DFT results

PBE0@PBE run on cubic Ca4O3S (Pm-3m, #221) finished: calculated band gap = 5.3 eV
DD-r2SCANH with spin-orbit coupling run on α-HfIN finished: calculated band gap = 3.0 eV
r²SCAN run on Ac2AgAl (Fm-3m) finished: calculated band gap = 0.0 eV
G0W0 with spin-orbit coupling run on SrBiO2Cl (C2/m) finished: calculated band gap = 5.0 eV; vs experiment: SrBiO2Cl (Cmcm): band gap = 3.5 eV (powder)
SCAN run on cubic C6Y (Pm-3m, #221), constrained to the YB6 lattice finished: calculated band gap = 0.0 eV
HSE06 run on monoclinic Br2Cl5NbTa2 (C2/m, #12) finished: calculated band gap = 1.5 eV
GGA-PBEsol run on hexagonal N3Ta2V (P-6, #174) finished: calculated band gap = 0.0 eV
GGA-PBE run on TaNi8 (I4/mmm) finished: calculated band gap = 0.0 eV
HSE06 run on orthorhombic Pb2S4Sn (Pbam, #55) finished: calculated band gap = 1.6 eV
HSE06 run on hexagonal BNaO4Ti (P-6c2, #188) finished: calculated band gap = 4.6 eV
HSE06 run on monoclinic NaSbSe2 (C2/c, #15) finished: calculated band gap = 1.1 eV; vs experiment: NaSbSe2 (Fm-3m): band gap = 1.3 eV (298 K, approximate)
HSE06+D3 run on orthorhombic GaISe (Pmn2_1, #31) finished: calculated band gap = 2.0 eV
HSE06 run on monoclinic Cl2O3TeZn2 (P2_1/c, #14) finished: calculated band gap = 5.1 eV
r²SCAN run on orthorhombic CuSbTi (Cmcm, #63) finished: calculated band gap = 0.0 eV
HSE06@PBE run on LiNbO2 (P63/mmc), +1% biaxial strain in the (11-20) plane, other dimensions held finished: calculated band gap = 2.3 eV
HSE06 run on tetragonal ClHSr (P4/nmm, #129) finished: calculated band gap = 5.1 eV
HSE06 run on tetragonal Br5KSr2 (I4/mcm, #140) finished: calculated band gap = 5.5 eV
HSE06 run on orthorhombic MgO3Th (Pnma, #62) finished: calculated band gap = 6.6 eV
HSE06 run on tetragonal CaCdF8NaY (I-4m2, #119) finished: calculated band gap = 7.5 eV
LDA run on tetragonal As2GeMg (I-42d, #122), (110) slab, slab thickness = 4.2 Å finished: calculated band gap = 1.1 eV
r²SCAN run on orthorhombic AgTbTe2 (P2_12_12_1, #19) (remark: 4f levels left out) finished: calculated band gap = 0.9 eV
GGA-PBE run on AlB2-type B2Mg, -0.8% isotropic strain within the (11-20) plane finished: calculated band gap = 0.0 eV; vs experiment: unstrained B2Mg (P6/mmm): band gap = 0 eV (a metal, no gap)
HSE06 run on orthorhombic PdSe2Tl2 (Pbam, #55) finished: calculated band gap = 0.2 eV
DD-r2SCANH with spin-orbit coupling run on monoclinic I6LaNa3 (C2, #5) finished: calculated band gap = 5.1 eV